Within PBE, SnAuMg in P6_3mc (on the lattice of YAuSn) is found to have a density of states within about 0.2 eV of the Fermi level of 0.489 states/eV per atom.
Cu2LiSi in Fm-3m was studied in LDA, where its density of states within about 0.2 eV of the Fermi level equals 0.215 states/eV per atom and its mean Fermi velocity equals 10.93 10⁵ m/s.
Within vdW-DF2, L12 Cu3Au (at 4 GPa) is found to have a density of states within about 0.2 eV of the Fermi level of 0.290 states/eV per atom.
AlB2-type VB2 was studied in PBE, where its density of states within about 0.2 eV of the Fermi level equals 0.412 states/eV per atom, its mean Fermi velocity equals 4.864 10⁵ m/s, its shear modulus (Hill average) equals 242.0 GPa, its Young's modulus (Hill average) equals 565.6 GPa, its elastic constant C11 equals 682.5 GPa and its elastic constant C12 equals 120.6 GPa. Experiment gives it a Young's modulus of 510 GPa.
Ge2SiC in P-4m2 (-2% uniaxial strain along [001]) was studied in r2SCAN, where its density of states within about 0.2 eV of the Fermi level equals 0.038 states/eV per atom, its energy relative to the unstrained cell equals 3.858 meV/atom and its uniaxial stress, positive in tension equals -3.651 GPa.
Within r2SCAN, CaPd2As2 in I4/mmm is found to have a density of states within about 0.2 eV of the Fermi level of 0.363 states/eV per atom.
Within PBE, NbTiCN in P3m1 is found to have a density of states within about 0.2 eV of the Fermi level of 0.724 states/eV per atom and a mean Fermi velocity of 2.451 10⁵ m/s.
K in Im-3m (at 4 GPa) was studied in PBEsol, where its density of states within about 0.2 eV of the Fermi level equals 0.688 states/eV per atom, its mean Fermi velocity equals 7.631 10⁵ m/s, its shear modulus (Hill average) equals 2.92 GPa, its Young's modulus (Hill average) equals 8.25 GPa, its elastic constant C11 equals 17.44 GPa and its elastic constant C12 equals 15.39 GPa. As measured, K (Im-3m) at ambient pressure has a Young's modulus of 3.4 GPa and a C11 of 3.7 GPa (300 K). As measured, K (bcc, Im-3m) at ambient pressure has a shear modulus of 1.3 GPa and a C12 of 3.15 GPa (single crystal, 295 K).
the Co2CaAs2(101) surface in I4/mmm (11.2 Å film) was studied in PBE, where its density of states within about 0.2 eV of the Fermi level equals 0.714 states/eV per atom, its spin polarisation near the Fermi level equals 16.08 % and its largest spin moment on one atom equals 0.362 μB.
A 2D sheet of NbSSe (two layers, parallel, Se over a hollow) was studied in PBE+D3(BJ), where its density of states within about 0.2 eV of the Fermi level equals 0.894 states/eV per atom and its binding energy of the two layers equals 0.567 J/m².
Within PBE, V2Ta Laves phase in Fd-3m is found to have a density of states within about 0.2 eV of the Fermi level of 1.296 states/eV per atom.
WC-type ZrS was studied in GFN1-xTB (tight binding), where its density of states within about 0.2 eV of the Fermi level equals 1.411 states/eV per atom and its mean Fermi velocity equals 0.634 10⁵ m/s.
Within RPBE, tetragonal LaC2 in I4/mmm (+2% uniaxial strain along [110], other dimensions held) is found to have a density of states within about 0.2 eV of the Fermi level of 0.348 states/eV per atom and a mean Fermi velocity of 6.927 10⁵ m/s.
VN in P-62m was studied in vdW-DF-cx, where its density of states within about 0.2 eV of the Fermi level equals 0.281 states/eV per atom.
TaAu in P4/mmm (on the lattice of AuCu) was studied in PBE+SOC, where its density of states within about 0.2 eV of the Fermi level equals 0.586 states/eV per atom and its mean Fermi velocity equals 6.617 10⁵ m/s.
Within r2SCAN, α-Ta2C in P-3m1 (+3% uniaxial strain along [0001], other dimensions held) is found to have a density of states within about 0.2 eV of the Fermi level of 0.226 states/eV per atom, an energy relative to the unstrained cell of 19.17 meV/atom and a uniaxial stress, positive in tension of 14.25 GPa.